compound, space group, system, measured, theory, remark, result
Li4VO4F, Cc, -, -, DFT-r2SCAN, -, mean electron effective mass 13.00 m_e
Sr2ZnSbP, P21/m, holes, -, r2SCAN + SOC, "The undoped crystal's own electrons and holes change the coefficient by 10 μV/K or more up to 10¹⁸ per cm³ at 900 K, and the second set's often at heavier doping and lower temperature too. Those values hang on the gap, and on giving electrons and holes the same relaxation time. r2SCAN usually makes a gap too narrow. HSE06 gives these bands a gap of 0.97 eV", highest power factor over relaxation time (300 K) 3.4 ×10¹⁰ W/(m K² s); highest power factor over relaxation time (600 K) 9.3 ×10¹⁰ W/(m K² s)
NiH6I2, C2/m, -, -, DFT-HSE06, -, calculated least direct gap 2.67 eV; calculated band gap with spin-orbit coupling 2.38 eV; calculated least direct gap with spin-orbit coupling 2.63 eV
CsGaSe3, P2_1/c, "As at the Se position (As_Se), site multiplicity 4, Wyckoff letter e, coordinates 0.05 0.68 0.86", -, r2SCAN+rVV10 with HSE06 band edges, -, emission width at 300 K (electron capture at charge 0) 0.56 eV
Zr5As2Te4, R-3m, -, -, r2SCAN+rVV10, -, formation energy -1.17 eV/atom
wurtzite GaN, P6_3mc, B-vacancy pair (B_Ga–Vac_Ga), -, DFT-r2SCAN, B_Ga–v_Ga can rearrange into a lower defect, transition level above valence band (+1/0) 0.10 eV; transition level above valence band (0/-1) 0.97 eV; transition level above valence band (-1/-2) 1.35 eV; transition level above valence band (-2/-3) 1.78 eV
ZrMo2O8, P-3m1, -, ZrMo2O8 (C2/c): volume 13.00 Å³/atom (diffraction), r2SCAN+D3(BJ), doubtful: two programs disagree under rVV10, volume 15.9 Å³/atom
fluorite CdF2, Fm-3m, -, band gap 8.0 eV (approximate value), DFT-HSE06, -, calculated band gap 5.12 eV
ZrSnSe4, Cmc2_1, "2D slab, 3-layer stack", -, rVV10, -, cleavage energy 0.42 J/m2
C15H13Cl4N3Zn, Imm2, -, -, r2SCAN+rVV10, -, distance to the next valence band 0.30 eV
IrCu, I4_1/amd, -, -, DFT-HSE06, -, lowest optical phonon at the zone centre (negative if imaginary) 106.3 cm⁻¹
Cs3Ge2Cl9, P3m1, -, -, DFT-HSE06, -, calculated least direct gap 2.50 eV; calculated band gap with spin-orbit coupling 2.32 eV